Calculated properties

Sr2AuP in P21/m, No. 11; r2SCAN+SOC (remark: The undoped crystal's own electrons and holes change the coefficient by 10 μV/K or more up to 10¹⁹ per cm³ at 900 K, and the second set's often at heavier doping and lower temperature too. Those values hang on the gap, and on giving electrons and holes the same relaxation time. r2SCAN usually makes a gap too narrow. HSE06 gives these bands a gap of 1.18 eV); intrinsic conductivity per unit relaxation time (σ/τ) along the best-conducting principal axis at T = 600 K 0.0017 ×10¹⁸ per Ω m s; intrinsic conductivity per unit relaxation time (σ/τ) along the best-conducting principal axis at T = 900 K 0.072 ×10¹⁸ per Ω m s; second-largest eigenvalue of the σ/τ tensor at zero doping and 600 K 0.00039 ×10¹⁸ per Ω m s; second-largest eigenvalue of the σ/τ tensor at zero doping and 900 K 0.019 ×10¹⁸ per Ω m s; undoped σ/τ along the least conducting axis at 600 K 0.00030 ×10¹⁸ per Ω m s; undoped σ/τ along the least conducting axis at 900 K 0.014 ×10¹⁸ per Ω m s
ReGaSi in P4/nmm; DFT (r2SCAN); density-of-states mass of conduction electrons 1.4 mₑ; 300 K effective density of conduction-band states N_C 4.1e+19 cm⁻³; energy difference between the first and second conduction bands 1.45 eV; effective hole mass 0.38 mₑ; effective hole mass for density of states calculations 1.2 mₑ; 300 K effective density of valence-band states N_V 3.3e+19 cm⁻³
Sc6MnSb2 in P-62m; DFT (r2SCAN); site magnetic moment (max.) 3.45 Bohr magnetons; magnetic polarization J 0.07 T; absolute spin polarisation at the Fermi level 11 %; energetic preference for ferromagnetism over the lowest-lying alternative ordering 62 meV per magnetic atom
Sr2Bi2O2S3 in C2/m, No. 12, Eu_Bi defect; r2SCAN with HSE06 band edges; zero-phonon line energy E_ZPL for capture of a hole by the defect with charge -1 1.10 eV; d_FC (hole capture, initial charge state -1) 0.36 eV; luminescence band maximum for radiative capture of a hole by the defect with charge -1 0.74 eV
Zr2MoFe3 in R-3m, No. 166; DFT (r2SCAN); density of states at the Fermi level 0.76 per eV per atom
MgNiPtO4 in Imma, No. 74; r2SCAN+U; maximum sphere-projected spin moment 1.69 Bohr magnetons; energy difference E_non-AM − E_AM between the most stable non-altermagnetic and altermagnetic orders -9.7 meV per magnetic atom
Mn(PO4)(OH) in P-1; r2SCAN+U shifted to the HSE06 gap; computed absorption onset energy minus bandgap 0.21 eV; direct-transition absorption onset at α = 10 × 10⁴ cm⁻¹ 3.41 eV; 589 nm absorption coefficient due to k-conserving transitions 0.00 per μm; ideal solar conversion efficiency of a 0.5 micron thick PV cell without phonon-assisted absorption 6.0 %
Ba2Sr2Mg4SiGe3 in I4mm, No. 107; DFT-PBEsol; bulk modulus B 40 GPa
LaRh2Sn in P63/mmc, No. 194; DFT (r2SCAN); single-crystal elastic constant C11 156 GPa; single-crystal elastic constant C12 83.1 GPa; single-crystal elastic constant C13 58.5 GPa; single-crystal elastic constant C33 120 GPa; single-crystal elastic constant C44 26.2 GPa
Ti3CSb in Cmcm; DFT (r2SCAN); unscreened Drude ħω_p 2.95 eV; smallest principal value of unscreened ħω_p 2.31 eV; lowest plasmon frequency 18.84 eV; opaque-surface solar absorptance α_sol 48 %; visible light transmission (VLT) through a 10 nm film 31 %; hyperbolic bandwidth 0.00 eV
Bi in place of Ge or Si at the interface of Si0.5Ge0.5 on Si(111), 1.95×10¹⁴ per cm²; hybrid DFT (HSE06) (remark: the alloy is an ordered stand-in); segregation energy from bulk Si -0.01 eV; E(solute at interface) − E(solute in bulk Si0.5Ge0.5) -0.07 eV; partitioning energy (bulk Si0.5Ge0.5 minus bulk Si) 0.06 eV
CuGaCrSe4 in P4122; DFT (r2SCAN); PDOS(E_F) of copper 3d orbitals per eV per atom of Cu 0.69; PDOS(E_F) of gallium 4s orbitals per eV per atom of Ga 0.008; PDOS(E_F) of gallium 4p orbitals per eV per atom of Ga 0.055; PDOS(E_F) of chromium 3d orbitals per eV per atom of Cr 0.31; PDOS(E_F) of selenium 4p orbitals per eV per atom of Se 0.65
film of rhombohedral arsenic(0001) on cubic strontium titanate (100); r2SCAN+rVV10 (remark: this method failed a lab check: work of separation); work of separation (WoS) 0.40 J m⁻²
Zr2Co3Ni4 in Fmmm, No. 69; DFT (r2SCAN); 4d orbital population per Zr atom (occupied states) 3.2; normalized first moment of the occupied Zr 4d projected density of states about E_F -2.65 eV; 3d orbital population per Co atom (occupied states) 7.8; normalized first moment of the occupied Co 3d projected density of states about E_F -2.64 eV; 3d orbital population per Ni atom (occupied states) 8.8; normalized first moment of the occupied Ni 3d projected density of states about E_F -1.85 eV
Nb2Zn17 in R-3m, No. 166; DFT (r2SCAN); site magnetic moment (max.) 0.56 Bohr magnetons; magnetic polarization J 0.00 T; absolute spin polarisation at the Fermi level 0.00 %; energetic preference for ferromagnetism over the lowest-lying alternative ordering -5.6 meV per magnetic atom
EuAg in Pnma, No. 62; LDA (VWN); net spin moment 3.6 μB/atom
Ag2CuInF6 in P21/c; DFT (r2SCAN); computed band gap 0.0 eV
Tb5V2O12 in P-1, No. 2; r2SCAN+U shifted to the HSE06 gap; long-wavelength refractive index 2.27; high-frequency relative permittivity 5.15; index of refraction at 589 nm 1.95; double refraction at long wavelengths 0.408; birefringence Δn at 589 nm 1.346; direct-transition absorption onset at α = 1 × 10⁴ cm⁻¹ 1.74 eV
ZnInSnN3 in Cc; hybrid DFT (HSE06); computed band gap 1.1 eV
TbYCr2O8 in F222, No. 22; r2SCAN+U shifted to the HSE06 gap (remark: 4f levels left out); computed absorption onset energy minus bandgap 0.32 eV; direct-transition absorption onset at α = 10 × 10⁴ cm⁻¹ 2.35 eV; 589 nm absorption coefficient due to k-conserving transitions 0.00 per μm; ideal solar conversion efficiency of a 0.5 micron thick PV cell without phonon-assisted absorption 9.3 %
Sr2Pd4Ga3Al in P-4m2, No. 115, neutral Pd_Ga defect (4-fold site), supercell size: 40 atoms; MS-B86bl; near-Fermi-level density of states (DOS, window half-width ≈ 0.4 eV) 0.497 states/eV per atom
pyrochlore Lu2Pt2O7, -3.6% biaxial strain parallel to (111); revPBE0; computed smallest direct gap 4.410 eV; median optical transition energy 8.969 eV
TlEuS2 in R-3m, No. 166; r2SCAN+rVV10; N(E_F) with SOC 0.66 per eV per atom
La4Rh3Si in Pmm2, No. 25; DFT (r2SCAN); hyperbolic bandwidth 0.00 eV; average interband dielectric loss factor ε″ over the 800–2500 nm band 36
CrNbO4 (chromium niobate) in C2/m, No. 12; r2SCAN+U; single-crystal elastic constant C44 48.3 GPa; single-crystal elastic constant C55 54.6 GPa; single-crystal elastic constant C66 52.2 GPa; single-crystal elastic constant C15 -2.7 GPa; single-crystal elastic constant C25 -6.3 GPa; single-crystal elastic constant C35 9.5 GPa
beta-neodymium; DFT (r2SCAN); interband imaginary permittivity ε″ at 3 eV 10; interband imaginary permittivity ε″ at 5 eV 3.6
CaPtPd2 in P4/mmm, No. 123; hybrid DFT (HSE06); ΔH_f -0.6 eV per atom
Y2Ru5InB2 in P4/mbm, No. 127, 99Ru Mössbauer spectrum; DFT (r2SCAN); mean IS (vs. metallic Ru) -0.31 mm/s
Sr3Ga in P4/mmm, No. 123; hybrid DFT (HSE06); volume 42 Å³ per atom
Sc2Mn2GeSiC in Cm, No. 8; DFT (r2SCAN); single-crystal elastic constant C11 186 GPa; single-crystal elastic constant C12 62.9 GPa; single-crystal elastic constant C13 46.5 GPa; single-crystal elastic constant C22 162 GPa; single-crystal elastic constant C23 97.2 GPa; single-crystal elastic constant C33 189 GPa
AlCr5S8 in F-43m; DFT (r2SCAN); 1D u_rms(Al) at 298 K 0.080 Å; 1D u_rms(Cr) at 298 K 0.078 Å; 1D u_rms(S) at 298 K 0.080 Å
CuInTe2 (copper indium telluride) in Pmn21, No. 31, at T = 300 K; r2SCAN+rVV10; lattice contribution to the thermal conductivity parallel to a 6.0 W m-1 K-1; b-axis lattice thermal conductivity 4.8 W m-1 K-1; lattice thermal conductivity along [001] 5.0 W m-1 K-1; vs experiment: CuInTe2 (I-42d): thermal conductivity 4.4 W/(m K) (polycrystal, 98% dense, 300 K, absolute steady-state method); CuInTe2 (chalcopyrite, I-42d): thermal conductivity 4.9 W/(m K) (300 K)